Calculated properties

[r²SCAN+rVV10] monoclinic Rb2Ag2SrCl6 (rubidium silver strontium chloride) in #12: calculated smallest direct band-gap energy E_g,dir = 3.47 eV
[HSE06+D3] orthorhombic BaFeF4 (barium iron fluoride) in #36: formation energy per atom = -3.4 eV atom⁻¹
[r2SCAN meta-GGA] orthorhombic Eu5(BO3)3F in #62: electron occupation of the 2p subshell per oxygen atom = 4.8, band center ε_2p − E_VBM of occupied O states = -6.66 eV, electron occupation of the 2p subshell per fluorine atom = 5.5, band center ε_2p − E_VBM of occupied F states = -7.50 eV
[r²SCAN+rVV10] hexagonal La3CuSiSe7 in #173, at 600 K: κ_lat = 1.0 W/mK, isotopically pure lattice thermal conductivity = 1.0 W/mK, lattice thermal conductivity κ_L for 100 nm grains = 0.84 W/mK, lattice component of thermal diffusivity = 0.64 mm²/s, heat capacity at constant volume (C_v) = 1.62 MJ/(m³ K), anharmonic phonon line width in % of frequency (heat-capacity-weighted average) = 3.9
[r²SCANh] dwornikite (NiSO4·H2O): V/N = 9 A^3/atom [experimental value: volume = 9.52 Å³/atom (273 K, diffraction)]
[HSE06 hybrid DFT] tetragonal MgLaAl2 intermetallic in #123: V/N = 24 A^3/atom
[r2SCAN meta-GGA] cubic NbVBr6 (niobium vanadium bromide) in #225, at 1 GPa: V/N = 34 A^3/atom
[DFT (PBEsol)] Ga4P3As in P3m1, +1% biaxial strain in the (11-20) plane: lowest ω_opt(Γ) (< 0 if imaginary) = 55.06 cm-1
[HSE06 hybrid DFT] orthorhombic SbO(AsO4) in #19, (001) facet, 2 O termination above Sb, from the bulk band edges: surface ionization potential (IP) = 10.8 eV
[DFT (PBEsol)] tetragonal CrRh4NiAl2 intermetallic in #123: density = 9.238 g/cm^3, mean nearest-neighbour (NN) spacing = 2.562 Å, lattice parameter a = 4.155 Å, unit cell dimension c = 5.999 Å, avg. NN distance at the Al site (8 neighbors) = 2.562 Å
[r²SCAN+rVV10] tetragonal Ti3Te2 (titanium telluride) in #139: L* = 72, color coordinate a* = 6, b* = 1, chroma C* = 6
[r2SCAN meta-GGA] trigonal LaCu3Se3 (lanthanum copper selenide) in #162: magnitude of C_Q(Cu) = 5.66 MHz, maximum copper nuclear quadrupole resonance (NQR) frequency = 3.17 MHz, electric field gradient V_zz at Se = 3.02 ×10²¹ V/m², Se quadrupolar asymmetry parameter η_Q = 0.15
[r²SCAN+U] tetragonal BiNiPtO6 (bismuth nickel platinum oxide) in #102: energy above the hull (EAH) = 62 meV per atom, density = 8.87 g/cm^3, E_form (SOC) = -0.864 eV atom⁻¹
[r2SCAN meta-GGA] rhombohedral YNi12B6 (yttrium nickel boride) in #166: electric field gradient V_zz at Y = -3.43 ×10²¹ V/m², Y quadrupolar asymmetry parameter η_Q = 0.00, electric field gradient V_zz at B = 0.60 ×10²¹ V/m², B quadrupolar asymmetry parameter η_Q = 0.46, magnitude of C_Q(B) = 0.589 MHz, maximum boron nuclear quadrupole resonance (NQR) frequency = 0.305 MHz
[r2SCAN meta-GGA] orthorhombic DyCuS2 (dysprosium copper sulfide) in #62: Kurtz–Perry effective second-harmonic generation coefficient d_KP = 0.00 pm/V, largest second-harmonic generation d coefficient for all-parallel polarisations = 0.00 pm/V
[r2SCAN meta-GGA] hexagonal ZrIr6Si4 (zirconium iridium silicide) in #187: volume-normalized absorption cross section of a small nanosphere in water (400–700 nm) = 10 μm²/μm³, volume-normalized absorption cross section of a small nanosphere in water (700–1350 nm) = 4.3 μm²/μm³
[r²SCAN+rVV10] amorphous In0.7Si0.21Zn0.09Ox (remark: a learned potential made the glass; this method failed its lab check; its conductivities tend to be low): vibrational thermal conductivity at 100 K in the Allen–Feldman model = 0.406 W/mK, vibrational thermal conductivity at 150 K in the Allen–Feldman model = 0.522 W/mK, vibrational thermal conductivity at 200 K in the Allen–Feldman model = 0.599 W/mK, vibrational thermal conductivity at 250 K in the Allen–Feldman model = 0.652 W/mK, vibrational thermal conductivity at 400 K in the Allen–Feldman model = 0.734 W/mK, vibrational thermal conductivity at 500 K in the Allen–Feldman model = 0.759 W/mK
[r²SCAN+rVV10 with HSE06 band edges] stannite Cu2CdSnTe4, indium replacing cadmium (In_Cd), in the growth that favours it most: E_form (E_F at midgap) = 0.31 eV
[r²SCAN+rVV10] trigonal K2Ca5S2 (potassium calcium sulfide) in #164: interlayer slip barrier per unit area = 0.19 meV/Å², barrier height for layer gliding (at the higher-barrier gap where there are two) = 0.19 meV/Å²
[r2SCAN meta-GGA] GeInF5 in C2/c, on the lattice of GeBiF5: mean nearest-neighbour (NN) spacing = 2.004 Å, avg. NN distance at the In site (6 neighbors) = 2.140 Å
[r2SCAN meta-GGA] NaCr2CmO8 in I-4m2: calculated band-gap energy = 2.0 eV
[r2SCAN meta-GGA] orthorhombic La2GaSn intermetallic in #38: La 5d partial density of states at the Fermi level per eV per La atom = 0.65, La 4f partial density of states at the Fermi level per eV per La atom = 0.047, Ga 4s partial density of states at the Fermi level per eV per Ga atom = 0.010, Ga 4p partial density of states at the Fermi level per eV per Ga atom = 0.19, Sn 5s partial density of states at the Fermi level per eV per Sn atom = 0.009, Sn 5p partial density of states at the Fermi level per eV per Sn atom = 0.099
[DD-RSH-CAM] orthorhombic WMoO6 (tungsten molybdenum oxide) in #38, chlorine replacing oxygen (Cl_O), site 4e at 0.5 0.24 0.34 (remark: further charges may be stable): (1+/0) thermodynamic transition level above the valence band edge = 2.82 eV, (1+/0) thermodynamic transition level below the conduction band edge = 0.82 eV
[r²SCAN + SOC] trigonal RaSr2Po3 in #164: E_g (r2SCAN+SOC) = 1.18 eV